Calculated properties

HSE06 run on YBiF6 in Fm-3m finished: calculated least direct gap = 6.93 eV, calculated band gap with spin-orbit coupling = 5.69 eV, calculated least direct gap with spin-orbit coupling = 5.69 eV
HSE06 run on F6 Ga1 Li1 Mn1 in P321, #150 finished: calculated least direct gap = 5.43 eV, density = 3.95 g/cm³, energy above competing phases = -16 meV/atom
HSE06 run on Cu2Ga2W3MoO16 in P1 finished: calculated least direct gap = 1.82 eV, calculated band gap with spin-orbit coupling = 1.74 eV, density = 7.37 g/cm³, energy above competing phases = 56 meV/atom
r2SCAN+U run on La1 Ni1 O6 Sr1 Ta1 in F-43m, #216 finished: calculated least direct gap = 3.47 eV, calculated band gap with spin-orbit coupling = 3.34 eV
HSE06 run on Ag2 Cd1 Ga2 Hg3 S8 in P1, #1 finished: calculated least direct gap = 1.48 eV, density = 5.78 g/cm³, energy above competing phases = 1 meV/atom
HSE06 run on C10H8CdClN3S in P-1, #2 finished: calculated least direct gap = 3.58 eV, calculated band gap with spin-orbit coupling = 3.49 eV
HSE06 run on Ca3WO6 in P21/c finished: calculated least direct gap = 4.90 eV, calculated band gap with spin-orbit coupling = 4.64 eV [experiment: band gap 3.6 eV (powder, diffuse reflectance)]
HSE06 run on Ba2CdS3 in Pnma finished: calculated least direct gap = 3.16 eV
HSE06 run on BaCaS2 in P63/mmc finished: calculated least direct gap = 3.65 eV, calculated band gap with spin-orbit coupling = 2.97 eV
HSE06 run on Ba3SnS4 in Pm-3m finished: calculated least direct gap = 1.40 eV, calculated band gap with spin-orbit coupling = 1.07 eV, calculated least direct gap with spin-orbit coupling = 1.07 eV
HSE06 run on Rb1 S4 Se1 in P-1, #2 finished: calculated least direct gap = 1.80 eV, calculated band gap with spin-orbit coupling = 1.76 eV
HSE06 run on chalcopyrite NaPN2 in I-42d, #122 finished: calculated least direct gap = 6.32 eV
HSE06, corrected for spin-orbit coupling run on Bi4 Ge1 Te7 in P-3m1, #164 finished: calculated least direct gap = 0.21 eV [experiment: band gap 0.22 eV (0 K)]
HSE06 run on Dy2 O11 Te4 in C2/c, #15 (remark: 4f levels left out) finished: calculated least direct gap = 4.73 eV, calculated band gap with spin-orbit coupling = 4.60 eV, calculated least direct gap with spin-orbit coupling = 4.70 eV
HSE06 run on As2 Se1 Te2 in R-3m, #166 finished: calculated least direct gap = 1.10 eV
r2SCAN run on Al2 Ir1 O6 in Pnnm, #58 finished: calculated least direct gap = 0.31 eV
HSE06 run on Al3 Mg3 N5 in P2/m, #10 finished: calculated least direct gap = 3.38 eV, density = 3.04 g/cm³, energy above competing phases = 32 meV/atom [experiment: Al3 Mg3 N5 (hexagonal): density 3.05 g/cm³]
HSE06 run on Tl2CdGeS4 in I-42m finished: calculated least direct gap = 1.47 eV, calculated band gap with spin-orbit coupling = 1.25 eV, calculated least direct gap with spin-orbit coupling = 1.25 eV
HSE06 run on Al1 Ga1 Se2 Te2 Zn1 in C2, #5 finished: calculated least direct gap = 2.26 eV, calculated band gap with spin-orbit coupling = 2.10 eV, calculated least direct gap with spin-orbit coupling = 2.10 eV
r2SCAN+U run on FrEuW2O8 in C2/c finished: calculated least direct gap = 0.28 eV, calculated band gap with spin-orbit coupling = 0.28 eV
HSE06 run on Cl2 Np1 O1 in Immm, #71 finished: calculated least direct gap = 3.60 eV
HSE06 run on C6H6ClCuNO3 in P-1, #2 finished: calculated least direct gap = 3.27 eV
r2SCAN+rVV10 run on F7 Pt1 Ti1 in P1, #1 finished: calculated least direct gap = 1.45 eV
HSE06 run on MgMn3F8 in Pm-3m finished: calculated least direct gap = 5.49 eV
HSE06 run on FrVP2S7 in C2 finished: calculated least direct gap = 2.44 eV, calculated band gap with spin-orbit coupling = 2.43 eV
HSE06 run on At3 K1 Na2 in I4/mmm, #139 finished: calculated least direct gap = 3.46 eV, calculated band gap with spin-orbit coupling = 2.49 eV, calculated least direct gap with spin-orbit coupling = 2.49 eV
r2SCAN+U run on Cu5FeSc2Ga4O13 in P-6m2 finished: calculated least direct gap = 1.14 eV
HSE06 run on C12H8O2S in P21, #4 finished: calculated least direct gap = 4.03 eV, calculated band gap with spin-orbit coupling = 4.03 eV
r2SCAN+rVV10 run on C16H16O2 in P21/c, #14 finished: calculated least direct gap = 1.19 eV
HSE06 run on Mo1 S2 Se4 Te2 W3 in P3m1, #156 finished: calculated least direct gap = 0.32 eV, calculated band gap with spin-orbit coupling = 0.00 eV
r2SCAN+rVV10 run on K2PdI2Br2 in Pmm2 finished: calculated least direct gap = 1.05 eV, calculated band gap with spin-orbit coupling = 0.89 eV
HSE06 run on Ca1 O6 Sr2 U1 in P21/c, #14 finished: calculated least direct gap = 4.17 eV, calculated band gap with spin-orbit coupling = 3.83 eV, calculated least direct gap with spin-orbit coupling = 3.85 eV